When tetragonal ordered GaSb0.75As0.25 (I-42m, tetragonal) is calculated with GW (G0W0 from r2SCAN), the calculated lowest direct bandgap is 0.84 eV, the Z_VBM is 0.76, the CBM quasiparticle weight Z is 0.76, the calculated band gap with SOC is 0.65 eV and the calculated direct band gap with SOC is 0.65 eV. When GaSb0.75As0.25 (alloy, F-43m) is measured, the band gap is 0.68 eV (polycrystal, 300 K, optical).
When Y15Fe4ScTa4O40 (Pm) is calculated with r2SCAN+U, the max. atomic moment is 3.85 μB, the volume magnetization μ0M is 0.00 T and the E(lowest non-FM order) − E(FM) is -120.1 meV per magnetic atom.
We ran DFT (PBEsol) on orthorhombic ordered Zn0.4Cd0.6S0.2Se0.8 (Imm2, orthorhombic) and found that its average volume per atom is 25 Å³/atom.
We ran DFT (r2SCAN) on tetragonal Fe4Ir15Pd (P4/mmm, tetragonal) and found that its magnitude of the spin contribution to the iron magnetic moment in the presence of SOC is 3.19 μB.
We ran DFT (r2SCAN) on YScAu4Al2 (R-3m) and found that its intensity reflection coefficient at 450 nm is 50 %, its intensity reflection coefficient at 550 nm is 58 %, its intensity reflection coefficient at 633 nm is 63 % and its intensity reflection coefficient at 650 nm is 64 %.
We ran r2SCAN+D3(BJ)-ATM on Ruddlesden–Popper Sr3Ti2O7 (+0.8% biaxial strain in the (001) plane) and found that its calculated Eg is 2.3 eV. In the lab, unstrained Sr3Ti2O7 (layered perovskite, I4/mmm) shows a band gap of 3.2 eV.
When SiO2-B2O3-Y2O3 glass (24.8 mol% B2O3 and 21.2 mol% Y2O3, balance SiO2) is calculated with r2SCAN+rVV10 (remark: a learned potential made the glass), the Born effective charge averaged over B atoms is 2.23 e, the Born effective charge averaged over O atoms is -1.79 e, the Born effective charge averaged over Si atoms is 3.28 e and the Born effective charge averaged over Y atoms is 3.63 e.
We ran DFT (r2SCAN) on rhombohedral K2Zr(IO3)6 (R-3, rhombohedral) (at 300 K) and found that its κ_lat (a axis) is 1.3 W/mK, its lattice thermal conductivity along [010] is 1.3 W/mK and its κL,c is 1.2 W/mK.
When Al4As2S3 (P1) is calculated with r2SCAN+rVV10, the calculated Eg is 2.6 eV.
We ran r2SCAN+rVV10 on monoclinic C3H5ClN4O4 (P21/c, monoclinic) and found that its conduction-band effective mass is 12.00 m₀.
When monoclinic Co3Mn7O11 (Pm, monoclinic) is calculated with r2SCAN+U (remark: the magnetic order is undecided), the max. atomic moment is 4.18 μB, the volume magnetization μ0M is 0.36 T and the E(lowest non-FM order) − E(FM) is -34 meV per magnetic atom.
When monoclinic Y3Au2Ga4 (C2/m, monoclinic) is calculated with DFT (r2SCAN), the ρλ product along the least favorable axis is 38.4 ×10⁻¹⁶ Ω m².
We ran DFT (r2SCAN) on the (021) surface of PuRuB4 (Cmmm) and found that its work function is 3.4 eV.
We ran rVV10 on HRhS2 (Pmn21) and found that its calculated Eg is 0.3 eV.
We ran r2SCAN+rVV10 on monoclinic La4Bi2PTe (P2/m, monoclinic) (remark: metallic, and in good metals electrons carry most of the heat) and found that its B/G is 1.77, its longitudinal speed of sound is 3.90 km s⁻¹, its transverse sound velocity is 2.21 km s⁻¹, its Debye sound velocity vD is 2.46 km s⁻¹, its Debye temperature (ΘD) is 228 K and its lower limit of lattice thermal conductivity is 0.45 W/mK.
When trigonal Fe2Si (P-3m1, trigonal) is calculated with DFT (r2SCAN), the rigidity modulus is 149 GPa and the tensile modulus is 371 GPa.
We ran DFT (r2SCAN) on Sr3Au2Ga4 (C2/m) and found that its stiffness coefficient c44 is 33.6 GPa, its stiffness coefficient c55 is 12.8 GPa, its stiffness coefficient c66 is 31.1 GPa, its stiffness coefficient c15 is -17.4 GPa, its stiffness coefficient c25 is 2.8 GPa and its stiffness coefficient c35 is -18.7 GPa.
We ran DFT (r2SCAN) on an isolated La impurity in hexagonal NbMn2 (P63/mmc, hexagonal) (remark: it replaces Nb) and found that its E_sol at the solubility limit is 1.86 eV and its solute-induced volume change is 16.6 Å³ per solute atom.
When hexagonal MoTe2 (P63mc, hexagonal) is calculated with r2SCAN+rVV10, the energy above hull (E_hull) is 8 meV per atom, the cohesive energy is 3.97 eV/atom, the ρ is 7.45 g/cm3 and the E_form (SOC) is -0.289 eV/atom. In the lab, MoTe2 (P21/m) shows a formation enthalpy of -84 kJ/mol (powder, 298.15 K, quoted from O'Hare and Hope). In the lab, MoTe2 (P63/mmc) shows a cohesive energy of 4.05 eV per atom (heats of formation). In the lab, MoTe2 (hexagonal, P63/mmc) shows a density of 7.78 g/cm³ (powder, theoretical density from lattice constants).
When trigonal CsBaSbF6 (P3, trigonal) is calculated with DFT (r2SCAN), the Cs 5p orbital occupancy per atom is 5.9, the occupied Cs 5p band center relative to the valence band maximum is -6.39 eV, the Ba 5p orbital occupancy per atom is 5.9, the occupied Ba 5p band center relative to the valence band maximum is -10.28 eV, the Sb 5s orbital occupancy per atom is 1.7 and the occupied Sb 5s band center relative to the valence band maximum is -5.14 eV.
We ran a dielectric-dependent hybrid + SOC on a Ca0.5Pb0.5Zr0.25Hf0.75O3/La0.5Bi0.5Sc0.5Lu0.5O3 heterostructure on La0.5Bi0.5Sc0.5Lu0.5O3(001) (remark: this method failed a lab check: barrier for electrons) and found that its CBO (La0.5Bi0.5Sc0.5Lu0.5O3 relative to Ca0.5Pb0.5Zr0.25Hf0.75O3) is -0.633 eV.
We ran r2SCAN+rVV10 on amorphous In32Zn30Zr23Hf15 oxide (remark: a learned potential made the glass) and found that its mass density is 6.72 g/cm3.
We ran r2SCAN+rVV10 on monoclinic ReH2Br6 (P21/c, monoclinic) and found that its me* along b is 6.5 m₀ and its electron effective mass along an axis tilted 25 degrees from [101] is 6.7 m₀.
We ran PBEsol + SOC on orthorhombic YAu (Cmcm, orthorhombic) and found that its ωp (E ∥ a) is 3.9 eV, its b-axis plasma energy is 3.2 eV and its plasma energy along the c axis is 3.4 eV.
We ran r2SCAN + SOC on holes in SrBiSbO6 (P-31c) (remark: The holes are so heavy that they may hop rather than move in bands, which the calculation assumes) and found that its Seebeck coefficient S at T = 600 K and doping concentration 1e+18 cm⁻³ is 820 μV/K, its Seebeck coefficient S at T = 600 K and doping concentration 1e+19 cm⁻³ is 621 μV/K, its Seebeck coefficient S at T = 600 K and doping concentration 1e+20 cm⁻³ is 423 μV/K and its Seebeck coefficient S at T = 600 K and doping concentration 1e+21 cm⁻³ is 228 μV/K.
We ran DFT (r2SCAN) on orthorhombic LiTaO3 (Pnma, orthorhombic) and found that its cohesive energy with SOC is 6.44 eV/atom.
We ran N12 on CaZnSbH (R-3m) and found that its average volume per atom is 20 Å³/atom.
When BaSrZr2O6 (I-42m) is calculated with DFT-LDA, the conduction-band effective mass is 0.66 m₀.
We ran DFT (PBEsol) on CsNaCd2P2 (P-3m1) and found that its lowest zone-centre optic mode frequency (negative when imaginary) is 50.36 cm^-1.
We ran DFT (r2SCAN) on cubic Fe6Sn23 (Fm-3m, cubic) and found that its Fermi-level density of states g(EF) in the presence of SOC is 0.55 per eV per atom.
We ran r2SCAN+rVV10 on orthorhombic Nd2Zr3O8Cl2 (Pbcn, orthorhombic) and found that its average volume per atom is 16 Å³/atom.
When rhombohedral Ir2S3 (R-3c, rhombohedral) (at 600 K) is calculated with DFT (r2SCAN), the κ_lat (a axis) is 14 W/mK, the lattice thermal conductivity along [010] is 14 W/mK and the κL,c is 15 W/mK.